Simulation summary

HSE run on beta-MgAgSb (P4/nmm), +2.25% biaxial strain in the (100) plane finished: volume = 22.9 Å³/atom; vs experiment: unstrained MgAgSb (I-4c2): volume 22.27 Å³/atom (diffraction)
OFR2 run on ordered Sn₀.₂₅Si₀.₇₅ (Pmmn), -0.75% biaxial strain in the (010) plane finished: volume = 22.9 Å³/atom
r2SCAN+U+rVV10 run on CoSn2F6·6H2O (P-1) finished: volume = 10.6 Å³/atom; vs experiment: volume 11.44 Å³/atom (diffraction)
r²SCAN run on Zr₂NbIr intermetallic (P4/mmm) finished: volume = 18.6 Å³/atom
r2SCAN+SOC run on AcSBr (P4/nmm), -2.4% uniaxial strain along [001] finished: volume = 31.7 Å³/atom
r2SCAN+D3(BJ) run on CuAsF₅ (C2/c) (remark: not the ground state) finished: volume = 13.2 Å³/atom
r2SCAN+rVV10 run on sodium thallium silver chloride (Na₂Tl₃AgCl₆) (C2/m) finished: volume = 26.0 Å³/atom
GGA-PBEsol run on Ni₂Y₂CGe₂ (C2/m), at 4 GPa finished: volume = 15.3 Å³/atom
r²SCAN run on magnesium phosphide (MgP₂) (P2₁/c) finished: volume = 23.1 Å³/atom
r²SCAN run on Mn₂B₂Si (Cmmm), -1.6% biaxial strain in the (001) plane finished: volume = 8.2 Å³/atom
r²SCAN run on ordered GaP₀.₆As₀.₄ (Imm2) finished: volume = 21.2 Å³/atom
r²SCAN run on cubic double perovskite OsHoBa₂O₆ finished: volume = 14.6 Å³/atom
HSE run on Ta₄IrIn₃Bi₇TlO₂₈ (P1) finished: volume = 14.1 Å³/atom
SevenNet-0 (machine-learned potential) run on ordered Cd₀.₆Hg₀.₄S₀.₆Te₀.₄ (I4̄m2) finished: volume = 30.2 Å³/atom
r²SCAN run on CeYPaO6 (Imm2) finished: volume = 13.1 Å³/atom
r2SCAN+U run on (V₀.₂₅Rh₀.₇₅)₂O₃ (R3̄c), randomly substituted solid solution finished: volume = 10.5 Å³/atom
PET-OMat-S (machine-learned potential) run on lithium cadmium indium selenide (LiCd₂InSe₄) (I4̄2m) finished: volume = 28.5 Å³/atom
GGA-PBEsol run on PtZr₂SiGe (I4/m) finished: volume = 17.0 Å³/atom
r²SCAN run on Na3CrBr6 (P-31c) finished: volume = 28.7 Å³/atom
r2SCAN+rVV10 run on Sb₃O₂F₅ (P2/c) finished: volume = 16.3 Å³/atom; vs experiment: volume 16.76 Å³/atom (diffraction)
PET-MAD-S 1.6 (machine-learned potential) run on Ti₂MoAu intermetallic (P4/mmm) finished: volume = 16.2 Å³/atom
r2SCAN+U run on TlNi(CO3)2 (R-3) finished: volume = 11.2 Å³/atom
r²SCAN run on Ca3InN3 (P63/m) finished: volume = 17.2 Å³/atom
r²SCAN run on Sc₃IrGa₂Al₃ intermetallic (P6̄2m) finished: volume = 17.6 Å³/atom
r²SCAN run on Y₂O₂CN₂ (P3̄m1) finished: volume = 13.9 Å³/atom
PET-OMAD-S (machine-learned potential) run on Cu4Zn2SnGeSe8 (C2) finished: volume = 22.0 Å³/atom
HSE run on ZnPtO3 (R3c) finished: volume = 10.5 Å³/atom
PET-OMAD-S (machine-learned potential) run on ordered Al₀.₂₅Ga₀.₇₅P₀.₅Sb₀.₅ (C2), -2% biaxial strain in the (100) plane finished: volume = 23.4 Å³/atom
r2SCAN+rVV10 run on ordered RbNa₀.₅Li₀.₅Te (Ibam) finished: volume = 34.2 Å³/atom
r2SCAN+D3(BJ) run on ordered InSe₀.₇₅S₀.₂₅ (R3m), at 2 GPa finished: volume = 27.0 Å³/atom
r2SCAN+D3(BJ) run on calcium fluoride (CaF₂) (Fm3̄m), +2% biaxial strain in the (110) plane finished: volume = 13.6 Å³/atom; vs experiment: unstrained CaF2 (Fm-3m): volume 13.59 Å³/atom (298 K, diffraction)
r2SCAN+U run on bismuth copper oxide (BiCu₂O₃) (C2/m) finished: volume = 13.3 Å³/atom